{"formula": "Li2In2GeSe6", "sg": "Cc", "xc": "r2SCAN+D3", "cell volume per atom [Å³/atom]": 25.7, "lab value": "volume 25.68 Å³/atom (296 K, diffraction)"}
{"formula": "SiBiS3", "sg": "P-31m", "xc": "PET-OMAD-S+D3(BJ) (machine-learned potential)", "G_Hill [GPa]": 14.72, "modulus of elasticity (Hill average) [GPa]": 38.56, "stiffness matrix element C11 [GPa]": 78.59, "stiffness matrix element C12 [GPa]": 36.45, "stiffness matrix element C13 [GPa]": 13.68, "stiffness matrix element C33 [GPa]": 42.62}
{"formula": "BaLa₂Sc₂O₇", "sg": "P4₂/mnm, tetragonal", "case": "Zr_{Sc} defect, defect formation energy minimized over growth conditions", "xc": "r2SCAN with HSE06 band edges", "remark": "further charges may be stable", "E_form (EF at midgap) [eV]": -1.41}
{"formula": "Ti2ZnAl", "sg": "P4/mmm", "xc": "DFT (r2SCAN)", "elastic stiffness constant C11 [GPa]": 165, "elastic stiffness constant C12 [GPa]": 101, "elastic stiffness constant C13 [GPa]": 71.1, "elastic stiffness constant C33 [GPa]": 203, "elastic stiffness constant C44 [GPa]": 110, "elastic stiffness constant C66 [GPa]": 96.5}
{"formula": "BiSe2", "sg": "C2/m", "xc": "r2SCAN+D4", "phonon thermal conductivity κph in the direction where it is highest, from the Boltzmann equation with r2SCAN at 300 K [W m⁻¹ K⁻¹]": 2.06}
{"formula": "Heusler ScPd2Sn", "sg": "Fm-3m", "xc": "DFT (r2SCAN)", "maximum phonon energy [meV]": 28}
{"formula": "Mn₃Ta₂O₈", "sg": "I4₁/a, tetragonal", "xc": "rVV10", "formation enthalpy [eV per atom]": -2.33}
{"formula": "Rb₂MgNp₃O₁₂", "sg": "R3̄m, rhombohedral", "xc": "DFT (r2SCAN)", "total spin magnetization with SOC [μB per formula unit]": 0.95}
{"formula": "NbMn₂Co₃", "sg": "Cmmm, orthorhombic", "xc": "DFT (r2SCAN)", "magnetization M [μ_B/atom]": 1.68}
{"formula": "Pt2RhSb", "sg": "Cmmm", "xc": "DFT (r2SCAN)", "reflectivity (450 nm) [%]": 60, "reflectivity (550 nm) [%]": 62, "reflectivity (633 nm) [%]": 59, "reflectivity (650 nm) [%]": 59}
{"formula": "I4₁/a SrZnF₄ (001) with a Fm3̄m Cu (100) overlayer", "xc": "r2SCAN+rVV10", "smallest cross-interface atomic separation [Å]": 2.04, "interfacial dipole shift [eV]": 0.0912}
{"formula": "cadmium(II) sulfide (CdS)", "sg": "R3m, rhombohedral", "case": "positive charge carriers (holes)", "xc": "r2SCAN + SOC", "maximum S²σ/τ at 300 K [×10¹⁰ W/(m K² s)]": 9.4, "maximum S²σ/τ at 900 K [×10¹⁰ W/(m K² s)]": 47}
{"formula": "cubic strontium titanium oxide", "sg": "Pm3̄m, cubic", "xc": "r2SCAN+rVV10", "cell volume per atom [Å³/atom]": 11.8, "lab value": "volume 11.91 Å³/atom (diffraction)"}
{"formula": "Nb₂MnFe₃", "sg": "P6₃/mmc, hexagonal", "case": "double counting: fixed, bands: pbesol, kelvin: 600", "xc": "PBEsol+DMFT at 600 K with a fixed double counting", "minimum of the magnetic-ion character at the VBM and at the CBM (DMFT, 0 if gapless or if the gap is set by a wide band) [%]": 0.00}
{"formula": "YSc5Ga3", "sg": "P63/mcm", "xc": "DFT (r2SCAN)", "saturation magnetization [T]": 0.16, "degree of spin polarisation at the Fermi energy [%]": 71}
{"formula": "yttrium oxide nitrate hydroxide (Y₄O(NO₃)(OH)₉)", "sg": "P2₁, monoclinic", "xc": "DFT (r2SCAN)", "elastic stiffness constant C11 [GPa]": 137, "elastic stiffness constant C12 [GPa]": 47.4, "elastic stiffness constant C13 [GPa]": 48.0, "elastic stiffness constant C22 [GPa]": 115, "elastic stiffness constant C23 [GPa]": 44.0, "elastic stiffness constant C33 [GPa]": 107}
{"formula": "Zr₂Rh₅Ir", "sg": "Pbam, orthorhombic", "xc": "DFT (r2SCAN)", "partial DOS of Zr 4d states at EF per eV and Zr atom": 0.60, "partial DOS of Rh 4d states at EF per eV and Rh atom": 0.62, "partial DOS of Ir 5d states at EF per eV and Ir atom": 0.71}
{"formula": "Ga₆NP₃As₂", "sg": "Pm, monoclinic", "case": "Ga_{As} (q = 0) defect (site 1 of 2), 24-atom supercell, referenced to the pure elements", "xc": "DFT (LDA)", "remark": "doubtful: it includes the strain energy of another functional's geometry", "formation energy [eV]": 1.52}
{"formula": "C₁₁H₈N₂S", "sg": "P2₁, monoclinic", "xc": "r2SCAN+rVV10 shifted to the HSE06 gap", "photon energy at which the direct absorption coefficient reaches 1 μm⁻¹ [eV]": 3.76, "computed absorption edge offset above Eg [eV]": 0.06, "photon energy at which the direct absorption coefficient reaches 10 μm⁻¹ [eV]": 3.83, "direct optical absorption coefficient α at λ = 589 nm [per μm]": 0.00, "photovoltaic efficiency limit of a 0.5 μm film from direct optical transitions [%]": 0.4}
{"formula": "YTh₃Cr₈Al₆C₆", "sg": "Cm, monoclinic", "case": "double counting: fixed, bands: pbesol, kelvin: 600", "xc": "PBEsol+DMFT at 600 K with a fixed double counting, paramagnetic", "charge gap of the paramagnetic DMFT solution [eV]": 0.0, "effective mass enhancement from dynamical mean-field theory": 1.50, "linear specific-heat coefficient γ (DMFT, per f.u.) [mJ/(mol K²)]": 75.3, "largest long-lived local moment along one axis in paramagnetic DMFT [Bohr magnetons]": 0.57, "largest unscreened (instantaneous) local moment along one axis within DMFT [Bohr magnetons]": 2.04}
{"formula": "KAg2Hg2F7", "sg": "Imm2", "xc": "DFT (r2SCAN)", "mh* along a [m0]": 11}
{"formula": "bismuth oxytelluride (Bi₂O₂Te)", "sg": "I4/mmm, tetragonal", "xc": "DFT (r2SCAN)", "axial strain εa (%) at a volume strain of 1%": 0.24, "percent change in lattice parameter c per 1% change in volume": 0.52}
{"formula": "monoclinic hafnium dioxide", "case": "Ca_{Hf}–Sr_{Hf} complex", "xc": "DFT (r2SCAN)", "metastable (3−/4−) defect level above the top of the valence band [eV]": 1.28}
{"formula": "TlYGeTe₃", "sg": "P2₁/m, monoclinic", "xc": "r2SCAN+rVV10", "electric field gradient Vzz at Tl [×10²¹ V/m²]": 7.68, "(Vxx − Vyy)/Vzz at the Tl site": 0.62, "electric field gradient Vzz at Y [×10²¹ V/m²]": -1.26, "(Vxx − Vyy)/Vzz at the Y site": 0.40, "electric field gradient Vzz at Ge [×10²¹ V/m²]": -4.72, "(Vxx − Vyy)/Vzz at the Ge site": 0.54}